DFT results

## Al3Ir on amorphous HfSiO4
r²SCAN results
remark: a learned potential made the glass; this method failed a lab check: effective work function on HfO₂
effective metal work function: 3.926 eV

## C2H3KN10O3 (P2_1/c, #14)
r2SCAN+rVV10 results
2p-projected electron count per N site in the occupied bands: 3.0
centre of gravity of the occupied N 2p states with respect to the top of the valence band: -4.50 eV
1s-projected electron count per H site in the occupied bands: 0.4
centre of gravity of the occupied H 1s states with respect to the top of the valence band: -7.04 eV

## MgIr2Si2 (I4/mmm, #139), 193Ir Mössbauer effect
r²SCAN results
δ_IS (Ir, rel. to Ir metal): 1.03 mm/s

## SnTaNbO6 (Cm, #8), (001) plane strained biaxially by -0.5%
SevenNet-l3i5 (machine-learned potential) results
lowest ω_opt(Γ) (< 0 if imaginary): -68.70 cm-1

## Al10Si2O19 (Pm, #6)
r²SCAN results
maximum polar LO phonon wavenumber: 1110 cm-1

## Sn5HgSe6 (C2/m)
HSE06 results
average DOS within approximately ±0.4 eV of the Fermi level: 0.183 states/eV per atom

## Y2Pd2Cu3 (C2/m), (100) surface, 8.9 Å film
LDA results
average DOS within approximately ±0.2 eV of the Fermi level: 0.533 states/eV per atom

## Sr2AcGaO5 (I4/mcm, #140)
r²SCAN results
effective mass of holes in the a–b plane: 1.6 m0
c-axis hole mass m_h,c: 27 m0

## In2CrS4 (Imma, #74)
HSE06 results
computed bandgap energy: 0.7 eV

## C6H8Br2HgN2 (P-1, #2)
r2SCAN+rVV10 results
mean atomic volume: 12 Å³ per atom
experiment: volume 12.79 Å³/atom (100 K, diffraction)

## MnSn2SbO8 (Cmmm, #65)
r2SCAN+U results
average manganese spin moment with its induced spin polarisation included: 4 μ_B

## Cu2ZnSnSTe3 (Cm, #8)
r²SCAN results
enthalpy of formation: -0.3 eV/atom